Computed values

1. BiSbSeTe2 (C2/m), -1.5% (100) biaxial strain: HSE06 calculated smallest direct gap 0.302 eV
2. AlBN2 (P-4m2): GW (G0W0 from PBE) calculated smallest direct gap 4.518 eV
3. Cs3YBr6 (Fm-3m), 1.5 GPa: WC calculated smallest direct gap 4.276 eV
4. cubic perovskite PbTiO3: AM05 calculated smallest direct gap 1.553 eV
5. InBN2 (P-4m2), -1% (001) biaxial strain: PBEsol calculated smallest direct gap 0.747 eV
6. BaF2 (Fm-3m), lattice parameters set to SrF2 values: WC calculated smallest direct gap 7.645 eV [expt.: unstrained BaF2 (fluorite, Fm-3m): smallest direct gap 11.0 eV (single crystal, Γ15-Γ1 interband transition, above exciton peak, reflection spectra)]
7. ScGaAl2N4 (P-42m), +3.6% biaxial strain in the (001) plane: PBE calculated smallest direct gap 2.947 eV
8. rock-salt PbTe: HSE06 calculated smallest direct gap 1.050 eV [expt.: smallest direct gap 0.32 eV (rocksalt, 300 K, direct)]
9. B1 KCl: PBE0@PBE calculated smallest direct gap 7.370 eV [expt.: band gap 8.5 eV (rock-salt, approximate)]
10. HfSiO4 (F-43m): LDA calculated smallest direct gap 5.035 eV
11. ordered Hf0.5Zr0.5GeO4 (Pm): PBEsol+U calculated smallest direct gap 1.738 eV
12. rock-salt CsBr, (001) slab, 3.6 Å slab: LDA calculated smallest direct gap 4.937 eV [expt.: bulk CsBr (CsCl type, Pm-3m): band gap 7.3 eV (mostly low-temperature values)]
13. InCl (Cmcm): HSE06@PBE calculated smallest direct gap 1.529 eV
14. Sr2PbMoO6 (Fm-3m): HSE06@PBE calculated smallest direct gap 1.590 eV
15. BaMg2P2 (P-3m1): GW (G0W0 from PBEsol) calculated smallest direct gap 2.502 eV
16. wurtzite AlAs (P63mc): GW (G0W0 from PBE) calculated smallest direct gap 2.440 eV [expt.: AlAs (zincblende, F-43m): smallest direct gap 3.0 eV]
17. zinc-blende CdTe, 4.5 GPa: PBE calculated smallest direct gap 0.883 eV [expt.: CdTe (zincblende, F-43m) at ambient pressure: band gap 1.4 eV]
18. Ba2ZrSnO6 (P4/mmm): HSE06@PBE calculated smallest direct gap 5.340 eV [expt.: BaZr0.5Sn0.5O3 (alloy, Pm-3m): band gap 4.2 eV (UV-vis diffuse reflectance at room temperature)]
19. ZnGeN2 (R-3m), +1% (0001) biaxial strain: HSE06@PBE calculated smallest direct gap 2.065 eV [expt.: unstrained ZnGeN2 (Pna21): band gap 3.3 eV (approximate value)]
20. Na2GeO3 (Cmc21), -3% (001) biaxial strain: HSE06@PBE calculated smallest direct gap 5.275 eV
21. MgCdHgSe3 (P3m1): HSE06@PBE calculated smallest direct gap 1.091 eV
22. BaAlSiH (P3m1): LDA calculated smallest direct gap 1.205 eV
23. α-B, -0.8% (10-10) biaxial strain: PBEsol calculated smallest direct gap 1.654 eV [expt.: B (amorphous): smallest direct gap 1.38 eV (film, from spectral dependence of imaginary permittivity, optical constants)]
24. NiSi3P4 (I-42m), under biaxial strain of +2% in the (001) plane, other dimensions fixed: PBEsol calculated smallest direct gap 0.434 eV
25. MgHf2O5 (Cmcm), -2.4% strain applied along the [010] axis: PBE0@PBE calculated smallest direct gap 7.486 eV
26. MgZnSSe (R3m), on the lattice of MgCdSSe: HSE06 calculated smallest direct gap 1.953 eV
27. alpha-AlF3 (R-3c), 5 GPa: HSE06 calculated smallest direct gap 10.83 eV [expt.: AlF3 (R-3c) at ambient pressure: band gap 11.0 eV (approximate value)]
28. α-Li2O, +2.4% (111) biaxial strain: PBE calculated smallest direct gap 5.091 eV
29. InGaSe2, sheet, two layers, turned 180°, Se over In: HSEsol calculated smallest direct gap 1.844 eV
30. ordered Mg0.5Zn0.5O (P4/mmm), +1.2% (001) biaxial strain: HSE06@PBE calculated smallest direct gap 4.430 eV [expt.: Mg0.5Zn0.5O (alloy, P63mc): band gap 4.5 eV (film)]
31. Bi2O2S (P-3m1): PBE calculated smallest direct gap 1.987 eV
32. zinc-blende InP (F-43m), -1% (111) biaxial strain: HSE06@PBE calculated smallest direct gap 1.373 eV [expt.: unstrained InP (cubic (-43m), F-43m): band gap 1.35 eV]